DFT results

When Li2MgZnAs2 (lithium magnesium zinc arsenide) (P-4m2) (superlattice period 1 + 1) is calculated with MS-PBEl, the volume per atom is 18.7 Å³/atom.
We ran HSE06 on CsNa2As (cesium sodium arsenide) (R3m) and found that its volume per atom is 37.2 Å³/atom.
When Co3Pd5 intermetallic (P4/mmm) is calculated with PBEsol, the volume per atom is 13.2 Å³/atom.
When BaBiSe2F (P4/nmm) is calculated with PBEsol, the volume per atom is 26.5 Å³/atom.
We ran vdW-DF3-opt2 on L12 ScPt3 (Pm-3m) and found that its volume per atom is 15.7 Å³/atom. Measurements on ScPt3 (Pm-3m) find a volume of 15.45 Å³/atom (diffraction).
We ran r2SCAN+rVV10 on Tl4SiSe4 (C2/c) and found that its volume per atom is 28.9 Å³/atom.
When LaPd2Sn3 intermetallic (Pbcm) is calculated with r2SCAN, the volume per atom is 22.9 Å³/atom.
We ran r2SCAN on La4MgCo intermetallic (F-43m) and found that its volume per atom is 29.7 Å³/atom.
We ran r2SCAN on Ir5CuZn6 intermetallic (Cmmm) and found that its volume per atom is 13.4 Å³/atom.
When monteponite (CdO) ((001) in-plane biaxial strain of -2%) is calculated with rev-vdW-DF2, the volume per atom is 13.1 Å³/atom. Experimentally, unstrained CdO (Fm-3m) has a volume of 12.94 Å³/atom (diffraction).
We ran r2SCAN on NiPt2S4 (Fd-3m) and found that its volume per atom is 16.8 Å³/atom.
When Ti4IrAg intermetallic (P4/mmm) is calculated with MS0, the volume per atom is 16.2 Å³/atom.
When Al2BP2As (I-4m2) is calculated with r2SCAN, the volume per atom is 18.1 Å³/atom.
When HfTiSe2Te2 (P3m1) is calculated with HSE06+D3(BJ), the volume per atom is 24.2 Å³/atom.
We ran r2SCAN on Zr3TiN4 (Pm-3m) and found that its volume per atom is 11.5 Å³/atom.
When NiSn intermetallic (P213) is calculated with BEEF-vdW, the volume per atom is 16.9 Å³/atom. In the lab, NiSn (P63/mmc) shows a volume of 18.18 Å³/atom (diffraction).
When La2Si7C5N4F2 (Cmc21) is calculated with r2SCAN, the volume per atom is 11.6 Å³/atom.
When LaRuF6 (Fm-3m) is calculated with r2SCAN, the volume per atom is 20.1 Å³/atom.
When CoGeTe3 (R-3) is calculated with r2SCAN+rVV10, the volume per atom is 25.7 Å³/atom.
We ran r2SCAN on Ga5As2Sb3 (I-4m2) and found that its volume per atom is 26.3 Å³/atom.
We ran r2SCAN+rVV10 on CsZnInAs2 (cesium zinc indium arsenide) (C2/m) and found that its volume per atom is 30.1 Å³/atom.
We ran PBEsol on In5SnBi2SbTe (P1) and found that its volume per atom is 36.4 Å³/atom.
When MgZnBe2Te4 (magnesium zinc beryllium telluride) (Pc) is calculated with r2SCAN+rVV10, the volume per atom is 26.3 Å³/atom.
We ran PBEsol on AsTaO4 (I41/a) and found that its volume per atom is 10.9 Å³/atom.